We ran r2SCAN+rVV10 on La4GaTe2Se in P2/m, #10 and found that its number of electrons in occupied 5d states per La atom is 2.1, its centroid of the occupied La 5d PDOS (E_F = 0) is -2.53 eV, its number of electrons in occupied 4f states per La atom is 0.1, its centroid of the occupied La 4f PDOS (E_F = 0) is -2.05 eV, its number of electrons in occupied 4s states per Ga atom is 1.2 and its centroid of the occupied Ga 4s PDOS (E_F = 0) is -5.55 eV.
When TlSn2Sb in P4/mmm, #123 is calculated with r2SCAN+rVV10, the magnetic moment is 0.00 Bohr magnetons per atom.
When KSnAsS5 in Pbam, #55 is calculated with HSE06, the theoretical band gap E_g is 2.61 eV. In experiments on KSnAsS5 (Pbam), the optical gap is 2.11 eV (at an unstated temperature, by diffuse reflectance, on a powder).
We ran r2SCAN+rVV10 on SrInN in P4/nmm, #129 and found that its calculated density is 5.806 g/cm³, its average nearest-neighbor distance is 2.229 angstrom, its unit-cell parameter a is 3.866 angstrom, its unit-cell parameter c is 8.283 angstrom and its mean distance between the strontium site and the 5 closest atoms is 2.701 angstrom.
When Na2CoO3 in C2/m, #12 is calculated with r2SCAN+U, the average Na Bader charge is 0.86 e, the average Co Bader charge is 1.63 e and the average O Bader charge is -1.12 e.
When Fe2TcBr8 in C2/m, #12 is calculated with r2SCAN+U+rVV10, the conduction-band effective mass is 12.00 mₑ.
When Ti2HfCN2 in I4/mmm is calculated with PBEsol, the mean density of states in a window of roughly ±0.2 eV centred on E_F is 0.368 states/eV per atom, the Hill shear modulus is 196.4 GPa, the aggregate Young's modulus Y (VRH) is 476.4 GPa, the elastic constant C11 is 503.2 GPa, the elastic constant C12 is 178.5 GPa and the elastic constant C13 is 120.6 GPa.
When free carriers (electrons) in K2Cd(N3)4 in C2/m, #12 is calculated with HSE06+SOC, the (PF/τ)_max (300 K) is 8.8 ×10¹⁰ W/(m K² s), the (PF/τ)_max (600 K) is 12 ×10¹⁰ W/(m K² s) and the (PF/τ)_max (900 K) is 14 ×10¹⁰ W/(m K² s).
When Fe3Co4Zn in P4/mmm is calculated with r²SCAN, the cobalt site moment is 1.70 μ_B and the zinc site moment is -0.09 μ_B.
We ran r²SCAN on Ca3Ni2Zn2P4 in P-3m1 and found that its magnetic moment is 0.05 Bohr magnetons per atom.
When NiAu2Ga2 in P21/m is calculated with r²SCAN, the mean atomic volume is 16.0 A^3/atom.
When ZrTe2 (zirconium(IV) telluride) in R-3m, #166 (pressurized to 1.5 GPa) is calculated with LDA, the frequency of the lowest Γ-point optical mode (negative values denote imaginary frequencies) is 102.6 cm^-1.
When cubic strontium titanium trioxide in Pm-3m, #221 is calculated with r²SCAN, the unit-cell parameter a is 3.907 angstrom, the calculated density is 5.109 g/cm³, the average nearest-neighbor distance is 2.115 angstrom and the average nearest-neighbor distance around Sr (CN = 12) is 2.763 angstrom. Experimentally, it has a = 3.905 Å (cubic perovskite, bulk) and a density of 5.04 g/cm³.
We ran PET-OMAD-S (machine-learned potential) on Zr2AgAl in P4/mmm, #123 (+0.5% [110] uniaxial strain) and found that its frequency of the lowest Γ-point optical mode (negative values denote imaginary frequencies) is 102.5 cm^-1.
We ran r2SCAN+rVV10 on Al26.8Si15.8O28.7N28.7 glass (remark: a learned potential made the glass; this method failed its lab check; its conductivities tend to be low) and found that its vibrational thermal conductivity at 600 K in the Allen–Feldman model is 1.75 W m-1 K-1.
When WAl in P-1 is calculated with r²SCAN, the mean density of states in a window of roughly ±0.4 eV centred on E_F is 0.459 states/eV per atom, the unscreened plasma energy averaged over polarisation directions is 6.799 eV and the direction-averaged ρλ is 8.714 10⁻¹⁶ Ω m².
When C22H26N4O4 in P-1, #2 is calculated with HSE06, the theoretical band gap E_g is 5.22 eV.
We ran r2SCAN with HSE06 band edges on N at the O position (N_O) in Ag2MgGeO4 in I-4, #82 and found that its trap level E_t − E_v (0/+1) is 0.71 eV, its trap depth E_c − E_t (0/+1) is 1.27 eV, its trap level E_t − E_v (-1/0) is 1.85 eV and its trap depth E_c − E_t (-1/0) is 0.13 eV.
We ran r2SCAN+SOC on holes in BaTiO3 in C2221 and found that its (PF/τ)_max (300 K) is 6.7 ×10¹⁰ W/(m K² s), its (PF/τ)_max (600 K) is 18 ×10¹⁰ W/(m K² s) and its (PF/τ)_max (900 K) is 25 ×10¹⁰ W/(m K² s).
When an ultrathin sheet of Mg2VBr6 in C2/m, #12 (layer number N = 1) is calculated with HSE06+D3(BJ), the maximum site-projected spin moment is 2.680 μ_B.
We ran HSE06 on a SrCaAg3(001) slab in Cmcm, #63 (d_slab = 9.3 Å) and found that its mean density of states in a window of roughly ±0.2 eV centred on E_F is 0.434 states/eV per atom.
When TaMo7 in Immm, #71 is calculated with r²SCAN, the magnetic moment is 0.00 Bohr magnetons per atom.
When BaPbZn2F8 in I-4 is calculated with HSE06, the theoretical band gap E_g is 6.55 eV.
We ran r²SCAN on RbYbHfF7 in Cmcm, #63 and found that its mean atomic volume is 16.6 A^3/atom.